DFT results

At the r²SCAN+rVV10 level, ordered Li<sub>2</sub>Sr<sub>0.5</sub>Ca<sub>0.5</sub>Si [R-3m] shows a magnetic moment of 0.00 μB/atom. As measured, CsLiF2 (C2/c) has a volume of 17.88 Å³/atom (diffraction). At the the RPA on the volume (on PBEsol's orbitals) level, CsLiF2 [C2/c] shows a volume by the RPA of 17.77 Å³ per atom. Measurements on TaC (Fm-3m) at ambient pressure find a volume of 11.04 Å³/atom (diffraction). At the LDA level, rock-salt TaC (at 2 GPa) shows a volume of 10.7 Å³/atom. According to r2SCAN, KBeScTe3 [Cmcm] has a magnetic moment of 0.00 μB/atom. At the r2SCAN level, PbNa<sub>5</sub>Sb [Cm] shows a magnetic moment of 0.00 μB/atom. At the HSE06 level, Lu<sub>2</sub>NaHF<sub>6</sub> [C2/m] shows a volume of 12.6 Å³/atom. At the r2SCAN level, EuSr<sub>3</sub>N<sub>2</sub>Cl<sub>2</sub> [Cm] shows a density of 4.73 g/cm³, an energy above competing phases of 9 meV/atom and a cohesive energy of 4.17 eV/atom. According to r²SCAN+rVV10, AuCsBrCl<sub>2</sub> [I4/mmm] has a magnetic moment of 0.00 μB/atom. According to at 0 K, r²SCAN, LiZnNbO4 [P4122] has a largest clamped Pockels coefficient r of 0.46 pm/V, a clamped n³r in the best direction of 4.0 pm/V and a largest clamped n³r over the permittivity along the field of 0.28 pm/V. Measurements on Ta2O5 (Amm2) find a band gap of 4.0 eV (powder, diffuse reflectance). Measurements on Ta2O5 (rhombic) find a density of 8.2 g/cm³. According to HSE06, B-Ta2O5 [C2/c] has a calculated least direct gap of 4.93 eV, a density of 8.73 g/cm³ and an energy above competing phases of 9 meV/atom. According to HSE06, NiSeO<sub>4</sub> [Cmcm] has a calculated band gap of 4.37 eV. According to VASP (PBEsol), GeO2, doped with 10^15.6 cm⁻³ Al, grown at 900 °C with anion share 1 and 10^0 bar of hydrogen, annealed at 650 °C (remark: hydrogen from H2 or its compound with the anion, whichever gives it the lower chemical potential) has an acceptor level of 0.112 eV. At the r2SCAN level, Ag<sub>3</sub>Li<sub>3</sub>H<sub>2</sub> [R-3m] shows a least plasma energy over polarisations of 1.55 eV, a share of sunlight that a flat surface absorbs of 26 % and a ratio of the second-greatest to the greatest of the three principal plasma energies of 1. At the r²SCAN+rVV10 level, BiNaTe<sub>2</sub> [R-3m] shows a calculated least direct gap of 1.67 eV. According to PBE+D3(BJ), a neutral gallium antisite on the tellurium site (Ga<sub>Te</sub>) (next to 3 In) in ordered In<sub>0.5</sub>Ga<sub>0.5</sub>Te [P-6m2] (32-atom cell) has a mean outward shift of the defect site's first shell of neighbours of -0.354 Å and a largest shift of a host atom of 0.364 Å. According to PBEsol, delafossite YCuO2 [R-3m] has a shear modulus (Hill average) of 35.53 GPa, a Young's modulus (Hill average) of 97.54 GPa, an elastic constant C11 of 188.9 GPa, an elastic constant C12 of 68.64 GPa and an elastic constant C13 of 94.72 GPa.